Experimentally, Y3Fe5O12 (Ia-3d) has a volume of 11.79 Å³/atom (diffraction).
Task: estimate the GGA-PBE result for Y3Fe5O12 (YIG) (space group #230).
Answer: volume 12 Å³/atom

Q: What does r²SCAN give for K2Mg(CO3)2 (potassium magnesium carbonate) (space group #166)?
A: The volume is 12 Å³/atom.

Q: What does MS-B86bl give for Cu5Al (space group #216)?
A: The volume is 12 Å³/atom.

Q: What does HSE03 give for Mg3Pt6CoNi2 (space group #12) (remark: doubtful)?
A: The volume is 15 Å³/atom.

Q: What does GGA-PBEsol give for NbRh4Al5 (space group #123)?
A: The volume is 14 Å³/atom.

Task: estimate the r²SCAN result for K2LiMnH6 (space group #225).
Answer: volume 12 Å³/atom

Task: estimate the r²SCAN result for LaScNi2Si4 (space group #38).
Answer: volume 16 Å³/atom

Task: estimate the r²SCAN+rVV10 result for K6MgBr8 (space group #225).
Answer: volume 36 Å³/atom

Task: estimate the r²SCAN+rVV10 result for CoN2Se2 (space group #12).
Answer: volume 19 Å³/atom

Task: estimate the r²SCAN result for Li3RhO4 (space group #12).
Answer: volume 9 Å³/atom

Task: estimate the GGA-PBEsol result for La2YO3 (space group #164) (+1.2% biaxial strain in the (0001) plane).
Answer: volume 16 Å³/atom

Task: estimate the r²SCAN result for CaLa3Ga4 (space group #123).
Answer: volume 26 Å³/atom

Task: estimate the GGA-PBEsol result for UNi5 (space group #216).
Answer: volume 12 Å³/atom

In experiments on SrI2 (Pbca), the volume is 41.45 Å³/atom (diffraction).
Task: estimate the r²SCAN+D3(BJ) result for SrI2 (strontium iodide) (space group #166).
Answer: volume 46 Å³/atom

Q: What does r²SCAN give for Ca3MgAl (space group #63)?
A: The volume is 31 Å³/atom.

Task: estimate the r²SCAN result for Ti4Au2Ga5 (space group #10).
Answer: volume 16 Å³/atom

Q: What does optB88-vdW give for LaCo2B2 (space group #139)?
A: The volume is 13 Å³/atom.

Task: estimate the GGA-PBEsol result for AlIn3P4 (space group #215) (-1% uniaxial strain along [111]).
Answer: volume 24 Å³/atom

Task: estimate the GGA-PBEsol result for Co2WSi3 (space group #115) (-0.8% biaxial strain in the (001) plane).
Answer: volume 13 Å³/atom

Task: estimate the PET-MAD-S 1.6+D3(BJ) (machine-learned potential) result for As3PTe6 (space group Cm).
Answer: volume 29 Å³/atom

Task: estimate the PBEsol0 result for Sc3TaO7 (space group #20).
Answer: volume 11 Å³/atom

Q: What does optB88-vdW give for Pd2AuSbSn (space group #156)?
A: The volume is 20 Å³/atom.

Q: What does r²SCAN give for Cs3K(SeO3)2 (space group P-3m1)?
A: The volume is 23 Å³/atom.

Task: estimate the rev-vdW-DF2 result for Ta3Te2 (space group I4/mmm).
Answer: volume 22 Å³/atom

Q: What does r²SCAN give for In3P2Sb (space group #44)?
A: The volume is 29 Å³/atom.

Task: estimate the optB88-vdW result for CH3Cl (space group #36) (at 4.5 GPa).
Answer: volume 9 Å³/atom

Q: What does SevenNet-0 (machine-learned potential) give for IrCo7 (space group #225)?
A: The volume is 11 Å³/atom.

Q: What does LDA give for MgHg2Cd3S3Te3 (space group #157)?
A: The volume is 28 Å³/atom.

Task: estimate the r²SCAN+rVV10 result for Cs2Na12Te7 (space group P-6).
Answer: volume 32 Å³/atom

Q: What does r²SCAN give for AgAlSn (space group P-1)?
A: The volume is 21 Å³/atom.

Q: What does r²SCAN+rVV10 give for Ag2SiSe3 (space group #36)?
A: The volume is 24 Å³/atom.

Experimentally, unstrained PbSb2O6 (P-31m) has a volume of 14.54 Å³/atom (diffraction).
Q: What does GGA-PBEsol give for PbSb2O6 (lead metaantimonate) (space group #162) (-4.5% biaxial strain in the (0001) plane)?
A: The volume is 14 Å³/atom.